DFT results

Crystal; Space group; System; experimental value; Theory; Remark; Result
C2O3F6; P-1; -; volume = 12.73 Å³/atom (diffraction); r2SCAN+rVV10; -; volume 12 Å³/atom
C14N4Cl4F6; P-1; -; -; r2SCAN+rVV10; -; distance to the next valence band 0.14 eV
La3Au3Sb4; I-43d; (211) surface, ending in Au over 2 Sb, from the bulk band edges; -; HSE; -; surface electron affinity 4.3 eV
Zr3CuAs; Cmcm; -; -; LDA; doubtful: it includes the strain energy of another functional's geometry; energy of formation -0.5 eV/atom
C3H4LiN7O; P-1; electron transport; -; HSE06+SOC; -; "Seebeck coefficient at 900 K (doping 1e+18 per cm³) -690 μV/K; Seebeck coefficient at 900 K (doping 1e+19 per cm³) -491 μV/K; Seebeck coefficient at 900 K (doping 1e+20 per cm³) -294 μV/K; Seebeck coefficient at 900 K (doping 1e+21 per cm³) -105 μV/K"
titanium iridium germanide (Ti2Ir5Ge); Pbam; -; -; r²SCAN; -; "absorption of a small sphere in water (400 to 700 nm) 5.5 μm²/μm³; absorption of a small sphere in water (700 to 1350 nm) 2.4 μm²/μm³"
yttrium cobalt telluride (Y4CoTe); Pnma; -; -; r²SCAN; metallic, and in good metals electrons carry most of the heat; "bulk over shear modulus 1.85; longitudinal sound speed 4.06 km/s; transverse sound speed 2.27 km/s; mean sound speed 2.53 km/s; Debye temperature 253 K; minimum lattice thermal conductivity 0.54 W/(m K)"
SnP4O12; C2/c; -; -; r²SCAN; -; "electron density of states mass 0.84 m_e; effective density of conduction states at 300 K 1.9e+19 per cm³; distance to the next conduction band 0.59 eV; hole mass 14 m_e; hole density of states mass 16 m_e; effective density of valence states at 300 K 1.6e+21 per cm³"
CuMoO4-III; -; -1.5% biaxial strain in the (010) plane; -; HSE12; not the ground state; net moment 0.2 μB/atom
Na2LaO6I; R-3; -1% biaxial strain in the (11-20) plane; -; GGA-PBEsol; -; volume 14 Å³/atom
copper cadmium aluminum sulfide (CuCd2AlS4); I-4; -; -; r²SCAN; -; lowest optical phonon at the zone centre (negative if imaginary) 62.57 cm⁻¹
barium magnesium antimonide (BaMg2Sb2); P-3m1; -; -; r2SCAN+SOC; The undoped crystal's own electrons and holes change the coefficient by 10 μV/K or more up to 10¹⁸ per cm³ at 900 K, and the second set's often at heavier doping and lower temperature too. Those values hang on the gap, and on giving electrons and holes the same relaxation time. r2SCAN usually makes a gap too narrow. HSE06 gives these bands a gap of 1.14 eV; "undoped Seebeck coefficient (600 K) -136 μV/K; undoped Seebeck coefficient (900 K) -116 μV/K"